Simulation summary

1. orthorhombic RhAuZn4 (space group Immm): r²SCAN theoretical fundamental gap including spin–orbit effects 0.00 eV
2. orthorhombic Zn3Y6Al2In (space group Immm): PBEsol θD^el 316.0 K
3. NH4AgCl3 (space group P-4m2): r²SCAN number of electrons in occupied 3p states per Cl atom 5.6, Cl 3p-band center vs. EF (occupied states) -2.32 eV
4. monoclinic Bi3Co2NbO9 (space group P21/c): r2SCAN+U ΔEf -1.72 eV/atom
5. rhombohedral SiC (space group R3m), 2D sheet, 3 ML: LDA (remark: doubtful) E_vac − E_CBM 3.21 eV; vs lab value: SiC (4H, P63mc): surface electron affinity 3.7 eV (approximate)
6. triclinic Zr15VO32 (space group P1): r2SCAN+U and HSE06 maximum squared thickness-shear coupling factor 0.5 %, largest effective transverse piezoelectric coefficient of a clamped film 0.33 C m⁻², maximum harvesting FOM (e31,f)²/(ε_0ε_r) 0.58 GPa
7. tetragonal CdGaAlSe4 (space group I-4): r2SCAN+rVV10 formation energy relative to the convex hull 1 meV/atom, cohesive energy 3.55 eV/atom, density ρ 4.89 g/cm3
8. monoclinic TlAg2RuBr8 (space group P2/m): HSE06 max abs(m) in Ru atomic spheres 0.75 Bohr magnetons
9. trigonal CaNb2O6 (space group P-31m): r²SCAN calcium electric field gradient (Vzz) -0.082 ×10²¹ V/m², η of the EFG at Ca 0.00, unsigned quadrupole coupling constant (QCC) of Ca 0.081 MHz, highest ν_NQR(Ca) 0.017 MHz, niobium electric field gradient (Vzz) 2.60 ×10²¹ V/m², η of the EFG at Nb 0.00
10. tetragonal Ag4Te (space group I4/m): r²SCAN Ag-4d N(EF) per eV per Ag atom 0.017, Te-5s N(EF) per eV per Te atom 0.018, Te-5p N(EF) per eV per Te atom 0.16
11. orthorhombic Y3Si2O8Cl (space group Pnma): r²SCAN ⟨q_Bader⟩(Y) 2.30 e, ⟨q_Bader⟩(Si) 3.31 e, ⟨q_Bader⟩(O) -1.59 e, ⟨q_Bader⟩(Cl) -0.78 e
12. tetragonal Ti5Co3 (space group P4/mmm): r²SCAN average Bader volume per Ti atom 11.9 Å³, average Bader volume per Co atom 17.5 Å³
13. tetragonal Zr2Pt2AlSb (space group I-42d): r2SCAN with spin–orbit coupling r²SCAN energy gap with spin-orbit interaction 1.11 eV
14. GaP, sulfur–sulfur complex (SP–SP): HSE06 metastable (2+/+) CTL above the VBM 1.91 eV, metastable (2+/+) CTL below the CBM 0.33 eV
15. triclinic C18H20Au2N8 (space group P-1): r2SCAN+rVV10 elastic stiffness constant C44 13.5 GPa, elastic stiffness constant C55 14.8 GPa, elastic stiffness constant C66 8.5 GPa, elastic stiffness constant C14 0.6 GPa, elastic stiffness constant C15 2.8 GPa, elastic stiffness constant C16 -2.7 GPa
16. triclinic C18H26MgN8O10S2 (space group P-1): r2SCAN+rVV10 average Bader volume per Mg atom 4.6 Å³, average Bader volume per C atom 9.7 Å³, average Bader volume per O atom 18.2 Å³, average Bader volume per N atom 12.7 Å³, average Bader volume per H atom 4.3 Å³, average Bader volume per S atom 23.9 Å³
17. cubic Fe12NiGe3 (space group Pm-3m): r²SCAN interband contribution to ε2 at 3 eV 12, interband contribution to ε2 at 5 eV 6.8
18. SiO2-Al2O3-SrO glass (molar ratio 53.8:17:29.2): r²SCAN (remark: a learned potential made the glass) total dielectric constant (electronic + ionic) 7.573
19. Sb28Te26Ge24S22 glass: r2SCAN with HSE06's shift (remark: a learned potential made the glass) n (λ = 1550 nm) 4.346
20. orthorhombic BaZnCl4 (space group Pbcn): r2SCAN+rVV10 atomic volume 27.9 Å³/atom; vs lab value: volume 28.37 Å³/atom (diffraction)
21. stibiocolumbite (NbSbO4), hole transport: r2SCAN with spin–orbit coupling Seebeck coefficient S at T = 300 K and doping concentration 1e+18 cm⁻³ 689 μV/K, Seebeck coefficient S at T = 300 K and doping concentration 1e+19 cm⁻³ 490 μV/K, Seebeck coefficient S at T = 300 K and doping concentration 1e+20 cm⁻³ 292 μV/K, Seebeck coefficient S at T = 300 K and doping concentration 1e+21 cm⁻³ 97 μV/K
22. MoAl4C3 (space group P-1): r²SCAN ΔEf -0.09 eV/atom
23. orthorhombic SrGd2O4 (space group Pnma): r²SCAN largest on-site spin moment (sphere-integrated) 6.85 Bohr magnetons, total energy of the lowest non-AM ordering minus that of the lowest AM ordering -1.7 meV per magnetic atom; vs lab value: ordered moment 6.8 μB (for Gd, 1.6 K, powder neutron diffraction)
24. orthorhombic SrB4O7 (space group Pmn21), hydrogen-for-oxygen substitution (HO) (site 3 of 4), substitution level 1/28: HSE06 lattice parameter a 10.77 Å, lattice constant b 4.444 Å, unit-cell parameter c 4.220 Å, average of the 2 shortest interatomic distances from the doping site 1.597 Å, ΔV_atom/V_atom 0.579 %